Task: estimate the PBE result for GaAlN2 in R3m (-0.5% uniaxial strain along [1-100]).
Answer: V/N 11.2 A^3/atom

Task: estimate the r2SCAN+rVV10 result for K3SbSe3S in Cc.
Answer: V/N 30.7 A^3/atom

Task: estimate the r2SCAN+rVV10 result for orthorhombic LiSrBi2Br in Pmmn.
Answer: V/N 28.8 A^3/atom

Task: estimate the r2SCAN+rVV10 result for rhombohedral BiCmBr6 in R-3.
Answer: V/N 36.8 A^3/atom

Task: estimate the PET-OMAD-S (machine-learned potential) result for rock-salt cesium bromide.
Answer: V/N 46.4 A^3/atom

In the lab, PdF4 (Fdd2) shows a volume of 12.57 Å³/atom (diffraction).
Q: What does r2SCAN give for tetragonal palladium tetrafluoride (PdF4) in I4_1md?
A: The V/N is 12.6 A^3/atom.

Q: What does PBE give for CeRhGe2 in Cmcm?
A: The V/N is 20.1 A^3/atom.

Task: estimate the r2SCAN+rVV10 result for triclinic Tl2Mo2O7 in P-1.
Answer: V/N 16.9 A^3/atom

Task: estimate the r2SCAN+U result for rhombohedral RbCrF6 in R-3.
Answer: V/N 14.9 A^3/atom

Task: estimate the r2SCAN result for tetragonal NaRh2As2 in I4/mmm.
Answer: V/N 19.2 A^3/atom

Task: estimate the r2SCAN result for trigonal Pb3ZrS2 in P-3m1.
Answer: V/N 27.5 A^3/atom

Q: What does r2SCAN give for orthorhombic Fe3GaAlB3 in Pmma?
A: The V/N is 9.7 A^3/atom.

Task: estimate the r2SCAN+rVV10 result for YHF in R-3m.
Answer: V/N 12.4 A^3/atom

Task: estimate the PBE+D3(BJ) result for trigonal Ga2PAs in P3m1.
Answer: V/N 21.9 A^3/atom

Task: estimate the r2SCAN+rVV10 result for trigonal Sr2PtGaGe2 in P3m1.
Answer: V/N 24.3 A^3/atom

As measured, TiAg (P4/mmm) has a volume of 17.17 Å³/atom (diffraction).
Q: What does r2SCAN give for B11 TiAg in P4/nmm?
A: The V/N is 17.1 A^3/atom.

Measurements on V3O5 (C2/c) find a volume of 10.17 Å³/atom (diffraction).
Q: What does r2SCAN give for V3O5 in Cmcm?
A: The V/N is 11.0 A^3/atom.

When Li2SiO3 (Cmc21) is measured, the volume is 9.84 Å³/atom (diffraction).
Q: What does r2SCAN+rVV10 give for Li2SiO3 in Cmc21?
A: The V/N is 9.6 A^3/atom.

As measured, ScAs (Fm-3m) at ambient pressure has a volume of 20.39 Å³/atom (diffraction).
Q: What does r2SCAN give for B1 scandium arsenide (at 4 GPa)?
A: The V/N is 19.7 A^3/atom.

In the lab, Eu2MgSi2O7 (P-421m) shows a volume of 13.84 Å³/atom (293 K, diffraction).
Q: What does r2SCAN give for tetragonal Eu2MgSi2O7 in P-42_1m?
A: The V/N is 13.7 A^3/atom.

Task: estimate the HSE06+D3 result for NbNCl in Pmmn.
Answer: V/N 16.6 A^3/atom

Task: estimate the r2SCAN+D4 result for monoclinic Li2GdBiI6 in P2_1/m.
Answer: V/N 37.0 A^3/atom

Task: estimate the r2SCAN result for trigonal CoCuGa3 in P3m1.
Answer: V/N 14.0 A^3/atom

Q: What does PBE give for monoclinic InHfTaO6 in P2_1?
A: The V/N is 12.6 A^3/atom.